Q: What does r2SCAN+U give for BiCoSbO6 [P42nm]?
A: The volume is 12.0 Å³/atom.

Task: estimate the GGA-PBEsol result for KHTe [P1].
Answer: volume 28.0 Å³/atom

Q: What does r2SCAN+D3(BJ) give for C22H12S2 [P21] (at 6 GPa)?
A: The volume is 8.2 Å³/atom.
Experiment gives C22H12S2 (P21) at ambient pressure a volume of 10.66 Å³/atom (293 K, diffraction).

Task: estimate the MACE-MPA-0 (machine-learned potential) result for Pb₂C [I4̄m2].
Answer: volume 25.3 Å³/atom